Calculated properties

Crystal; Symmetry; System; lab value; Method; Remark; Result
K2TiOS2; C2/c; -; -; r2SCAN meta-GGA; -; "K 3p electron count per atom (filled states) 6.0; centre of gravity of the occupied K 3p states with respect to the top of the valence band -13.12 eV; Ti 3d electron count per atom (filled states) 2.4; centre of gravity of the occupied Ti 3d states with respect to the top of the valence band -2.82 eV; O 2p electron count per atom (filled states) 4.8; centre of gravity of the occupied O 2p states with respect to the top of the valence band -3.20 eV"
Nb4Mo3Ir; Pmmm; -; -; r2SCAN meta-GGA; -; "ε2 at 3 eV excluding the intraband (Drude) term 20; ε2 at 5 eV excluding the intraband (Drude) term 19"
As2 Pd8 Se1; C2/m, #12; -; -; r2SCAN meta-GGA; -; "unscreened Drude plasma energy 3.79 eV; minimum unscreened plasma energy over polarizations 3.08 eV; −ε1/ε2 at 633 nm 0.19; solar-weighted absorptance of an optically thick sample 41 %; luminous transmittance of a 10 nm thick film 29 %; width of the photon-energy range with hyperbolic dispersion 0.00 eV"
Mn3Pt4Au; Pmmm; -; -; r2SCAN meta-GGA; metallic, and in good metals electrons carry most of the heat; "Pugh's ratio B/G 2.31; longitudinal sound velocity vL 4.34 km s⁻¹; shear-wave speed cs 2.27 km s⁻¹; average speed of sound 2.54 km s⁻¹; Debye temperature θD 306 K; minimum phonon thermal conductivity 0.81 W/(m K)"
Pa1 Rb4 S8 U3; R3̄m, #166; -; -; r2SCAN+rVV10; -; magnetic moment 0.00 μB/atom
Ba1 In2 Ir4 Sn4; I4̄2m, #121; -; -; DFT (PBEsol); -; lowest optical phonon frequency at Γ (imaginary shown as negative) 59.29 1/cm
Ir1 Ni1 O4(010); Cmmm, #65; -; -; r2SCAN meta-GGA; -; surface energy per unit area 0.77 J/m^2
Fe₆₈B₁₄Ga₁₂Zr₆ metallic glass; -; -; -; r2SCAN meta-GGA; a learned potential made the glass; mass per unit volume 7.42 g/cc
In5 Pt2 Sc4; P2/m, #10; -; -; r2SCAN meta-GGA; -; magnetic moment 0.00 μB/atom
Mg4 Pt1 Rh1 Si2; P6̄m2, #187; -; -; r2SCAN meta-GGA; -; energy below which phonons contribute half of the electrical resistivity at 77 K 14 meV
Au1 Ho1 Ni4; F4̄3m, #216; -; -; r2SCAN meta-GGA; 4f moments left out; "d ln M/d ln V 2.03; bulk modulus 163 GPa"
Al5P2As3; I-4m2; -2% biaxial strain in the (110) plane; -; PET-MAD-S 1.6 (machine-learned potential); -; "strain-induced change in total energy 6.318 meV/atom; average in-plane stress (tensile positive) -2.381 GPa"
Co2 Pd1 Y3; P4/mmm, #123; -; -; optB86b-vdW; -; "electronic density of states near the Fermi level (within about 0.4 eV) 0.624 states/eV per atom; spin polarisation in the vicinity of the Fermi level -4.46 %; maximum site-projected spin moment 0.870 μ_B"
Hg2CdSTe2; Cm; -; -; mBJ; -; theoretical smallest direct gap 0.503 eV
AlB2-type ZrB₂; P6/mmm, #191; -; formation enthalpy = -323 kJ/mol (298 K, oxygen bomb calorimetry); r2SCAN meta-GGA; -; enthalpy of formation -1.06 eV per atom
Ag1 H1 O6 V2; C2/c, #15; -; -; r2SCAN meta-GGA; -; "average volume of silver atoms by Bader partitioning 19.5 Å3; average volume of vanadium atoms by Bader partitioning 7.6 Å3; average volume of oxygen atoms by Bader partitioning 16.4 Å3; average volume of hydrogen atoms by Bader partitioning 1.2 Å3"
Ag4 Mg3 Zn2; C2/m, #12; -; -; r2SCAN meta-GGA; -; "Ag 4d partial density of states at the Fermi level per eV per Ag atom 0.026; Zn 3d partial density of states at the Fermi level per eV per Zn atom 0.004"
Re(0001) on GeO2(0001) (quartz structure); -; -; -; r2SCAN+rVV10; this method failed a lab check: a work of adhesion's change between two substrates; "ideal work of separation (W_sep) 1.44 J/m^2; work of adhesion (capped at twice the metal surface energy) 1.44 J/m^2; Young–Dupré contact angle 123 °"
KMn2O(HPO4)(PO4); P21/m; -; -; r2SCAN+U; -; CBM effective mass 1.90 m₀
Bi1 O4 Te1; C2, #5; substitutional sulfur impurity at the oxygen site, multiplicity 4, Wyckoff letter c, fractional position 0.1, 0.3, 0.36; -; r2SCAN with HSE06 band edges; further charges may be stable; "E(0/4+) - E_VBM 1.55 eV; E_CBM - E(0/4+) 2.20 eV"
Cl2 F4 Ir1 Rb2; C2/m, #12; -; -; r2SCAN meta-GGA; -; "hole effective mass along the a axis 3.4 m₀; hole mass along the b-axis 8.9 m₀"
MgCuAs; P4/nmm; (001) surface, ending in Mg over As; -; r2SCAN meta-GGA; -; tensile surface stress τ averaged over in-plane directions 1.6 N/m
hexagonal GeO₂; -; yttrium-nitrogen pair (Y_Ge–N_O); -; HSE06 hybrid DFT; "N_O–Y_Ge(+3) can rearrange into a lower defect; N_O–Y_Ge(+3) may not be converged; N_O–Y_Ge can rearrange into a lower defect; a lower state of N_O–Y_Ge(+3) may be missing; shallow levels aren't counted"; max. stable charge state 3 e
Ba2 Cu6 P3; P6̄2m, #189; -; -; r2SCAN meta-GGA; -; "ε2 at 3 eV excluding the intraband (Drude) term 8.4; ε2 at 5 eV excluding the intraband (Drude) term 5.0"
Y6SiTe5; C2/m; -; -; r2SCAN+rVV10; -; interband ε2 averaged over 800–2500 nm 15
Mo1 Nb1 Se1 Te3; P3m1, #156; -; -; rVV10; -; magnetic moment 0.10 μB/atom
TmP5O14; C2/c; -; -; r2SCAN meta-GGA; -; "average QTAIM charge of Tm 2.41 e; average QTAIM charge of P 3.88 e; average QTAIM charge of O -1.56 e"
Ag1 Ca1 Ni1 Si2; I4̄m2, #119; -; -; r2SCAN meta-GGA; -; theoretical band-gap energy 0.00 eV
Bi1 Lu2 O2(101); I4/mmm, #139; slab thickness = 3.6 Å; bulk Bi1 Lu2 O2 (ThCr2Si2 type, I4/mmm): band gap = 0 eV (a metal, no gap); HSEsol; -; theoretical band-gap energy 0.00 eV
Hf1 Se5; Cmcm, #63; -; -; r2SCAN+rVV10; -; "Pugh's ratio B/G 2.01; longitudinal sound velocity vL 2.90 km s⁻¹; shear-wave speed cs 1.59 km s⁻¹; average speed of sound 1.77 km s⁻¹; Debye temperature θD 178 K; minimum phonon thermal conductivity 0.39 W/(m K)"
Ge3 Sc1 Te6; P2₁/m, #11; -; -; r2SCAN+rVV10; -; "distance between the nearest germanium and tellurium atoms 2.62 Å; distance between the nearest scandium and tellurium atoms 3.00 Å"
Pnma Cs2S(001) on Pnma CaSnO3(010); -; -; -; r2SCAN+rVV10; -; "separation work 0.796 J/m^2; minimum interfacial distance 2.56 Å; interface dipole Δ -2.12 eV"